First-principles data

DFT (LDA) gives a (001)-cut slab of intermetallic CoPt (about 9 Å thick ({311} on the underlying cubic axes), with Ni for the outermost Pt) a density of states within about 0.2 eV of the Fermi level of 1.409 states/eV per atom, a spin polarisation near the Fermi level of -72.64 % and a largest spin moment on one atom of 1.768 μB. DFT (r2SCAN) predicts that intermetallic YRhIr [No. 74] has a density of 12.01 g/cm³, an energy above competing phases of -7 meV/atom, a cohesive energy of 6.39 eV/atom and a states at Fermi level of 0.49 per eV per atom. DFT-PBE predicts that sinoite (Si2N2O) (+2% uniaxial strain along [010]) has a calculated band gap of 4.99 eV. PBE+D3 gives zinc-blende AlSb (-1.5% uniaxial strain along [110]) a volume of 29.5 Å³ per atom. In the lab, unstrained AlSb (F-43m) shows a volume of 28.86 Å³/atom (diffraction). DFT (r2SCAN) gives Cs2TlI3 (cesium thallium iodide) [No. 164] a volume of 53.5 Å³ per atom. PBE0 gives ScInN2 [P4/mmm] (+3.6% shear strain between [001] and [110]) a calculated band gap of 2.37 eV. DFT-PBEsol predicts that AuCu3-type YIn3 (-4.5% biaxial strain in the (001) plane) has a density of 7.979 g/cm³, a mean distance to the nearest neighbour of 3.083 Å, a shortest distance from In to its first shell of neighbours of 3.083 Å, a longest distance from In to its first shell of neighbours of 3.222 Å and a strain normal to the (001) plane of 3.919 %. HSE06 level and multiphonon plus radiative capture, with detailed balance predicts that C in Al8Ga28N36 has a DLTS peak temperature of 488 K. DFT-PBE gives KBeAs [P63/mmc] a density of 2.95 g/cm³, an energy above competing phases of -74 meV/atom and a cohesive energy of 2.92 eV/atom. DFT (r2SCAN) gives Ta3B8 (tantalum boride) [No. 69] a density of 9.93 g/cm³, a cohesive energy of 7.29 eV/atom and a states at Fermi level of 0.17 per eV per atom. DFT (r2SCAN) predicts that intermetallic RuPt2Al3 [No. 164] has a density of 11.39 g/cm³, a cohesive energy of 5.67 eV/atom and a states at Fermi level of 0.50 per eV per atom. DFT (r2SCAN) gives intermetallic Ti4NbMoAl2 [No. 139] a net magnetic moment of 0.00 μB per atom. DFT-PBEsol gives ordered Ga0.5Al0.5N [No. 156] a lowest optical phonon at the zone centre (negative if imaginary) of 181.2 cm⁻¹, a mean lattice thermal conductivity at 300 K of 174.0 W/(m K), a lattice thermal conductivity across the c axis at 300 K of 199.9 W/(m K), a lattice thermal conductivity along the c axis at 300 K of 122.2 W/(m K) and a mean lattice thermal conductivity at 300 K with a single isotope of each element of 186.6 W/(m K). DFT (r2SCAN) gives O8 Pd1 Sb2 Tl1 [No. 2] a volume of 12.2 Å³ per atom. DFT (LDA) predicts that fluorite-type PtSn2 has a calculated band gap of 0.00 eV. DFT (r2SCAN) gives intermetallic Hf2ZrTi6 [No. 191] a density of 7.13 g/cm³, a cohesive energy of 5.16 eV/atom and a states at Fermi level of 0.84 per eV per atom.